Calculated properties

Task: estimate the r²SCAN+rVV10 result for tetragonal RbBa4Sb3O (space group I4/mcm).
Answer: basal-plane hole effective mass 0.79 mₑ and effective hole mass along the crystallographic c axis 3.8 mₑ

Q: What does r²SCAN give for orthorhombic CaLa5Mg6 (space group Cmmm)?
A: The volume dependence of the magnetic moment, ∂ln m/∂ln V is 5.63 and the bulk modulus is 32.0 GPa.

Task: estimate the r²SCAN+rVV10 result for monoclinic SeS2 (selenium disulfide) (space group C2) (remark: has imaginary modes).
Answer: maximum imaginary frequency in the phonon spectrum (given as negative) -13 cm^-1, maximum phonon frequency 462 cm^-1 and maximum longitudinal phonon frequency at the Gamma point 461 cm^-1

Task: estimate the r²SCAN result for hexagonal MoO3 (molybdenum(VI) oxide) (space group P6/mmm).
Answer: V_zz(Mo) -4.20 ×10²¹ V/m², Mo-site field-gradient asymmetry parameter 0.83, Mo quadrupolar coupling constant C_Q (absolute value) 2.23 MHz and highest Mo NQR frequency 0.608 MHz

Q: What does r²SCAN+rVV10 and r²SCAN give for tetragonal Sr2Ca2BiSbO (space group I4mm)?
A: The frequency of the strongest Raman-active phonon is 121 cm^-1, the percent area of the most intense Raman band is 30, the Raman efficiency of the strongest peak is 310 ×10⁻⁹ per cm per sr, the total Raman efficiency S_tot is 1000 ×10⁻⁹ per cm per sr and the Tr(ε_∞)/3 is 7.82.

Task: estimate the r²SCAN result for the (10-11) face of rhombohedral YScO3 (yttrium scandate) (space group R-3) (O termination above Sc).
Answer: displacement of surface oxygen atoms away from the middle of the slab -0.82 Å

Task: estimate the r²SCAN result for monoclinic BaSbF6 (space group C2/m).
Answer: n(Ba 5p) per atom summed over filled states 5.9, barycentre of the filled part of the Ba 5p band referenced to the valence band edge E_v -12.41 eV, n(Sb 5s) per atom summed over filled states 1.3, barycentre of the filled part of the Sb 5s band referenced to the valence band edge E_v -6.82 eV, n(Sb 5p) per atom summed over filled states 0.9 and barycentre of the filled part of the Sb 5p band referenced to the valence band edge E_v -7.07 eV

Task: estimate the r²SCAN result for Pt2Ni (space group I4/mmm).
Answer: unit-cell edge length a 2.745 Å, cell length c 11.05 Å, theoretical density 17.91 g/cm³, average distance from each atom to its closest neighbor 2.596 Å and smallest interatomic separation 2.596 Å

Q: What does PBEsol give for trigonal ZrTi3O2S2 (space group P3m1)?
A: The bulk modulus K is 181 GPa.

Task: estimate the r²SCAN result for forsterite (magnesium orthosilicate) (space group Pnma).
Answer: V/N 10 Å3/atom
When it is measured, the volume is 10.37 Å³/atom (diffraction).

Task: estimate the r²SCAN result for hexagonal Hf3Zr3FeAl2 (space group P-62m).
Answer: n(Al 3p) per atom summed over filled states 2.4 and barycentre of the filled part of the Al 3p band referenced to the Fermi energy -2.23 eV

Task: estimate the r²SCAN+rVV10 with HSE06 band edges result for P6/mmm MgB2(10-11) on Pm-3m BaSnO3(100) (remark: this method failed a lab check: a barrier's change between two metals on one substrate).
Answer: electron barrier height -0.823 eV and hole barrier height 3.41 eV

Q: What does r²SCAN give for La5Pd2Al (space group I4/mcm) (remark: metallic, and in good metals electrons carry most of the heat)?
A: The B/G is 3.45, the longitudinal elastic wave velocity (v_l) is 3.11 km/s, the shear-wave speed c_s is 1.42 km/s, the v_m is 1.61 km/s, the Θ_D is 156 K and the minimal lattice thermal conductivity (k_min) is 0.35 W/m-K.

Q: What does r²SCAN give for tetragonal Ca7Sb3O2 (space group I4/mmm)?
A: The theoretical density is 3.871 g/cm³, the average distance from each atom to its closest neighbor is 2.665 Å, the unit-cell edge length a is 4.698 Å, the cell length c is 26.35 Å and the average Sb-site bond length (first coordination sphere) is 3.330 Å.

Task: estimate the r²SCAN+rVV10 with HSE06 band edges result for Fd-3m Si(100) on P4/nmm Ba2OTe(001).
Answer: valence-band offset (Si minus Ba2OTe) 1.21 eV and conduction-band offset (Si minus Ba2OTe) -0.0943 eV

Task: estimate the r²SCAN with HSE06 band edges result for Be on B's site in CaB4O7 (space group Pmn21) (site 4b at 0.25 0.82 0.02) (remark: further charges may be stable).
Answer: (−/0) acceptor level above the valence band 1.77 eV and (−/0) acceptor level below the conduction band 6.82 eV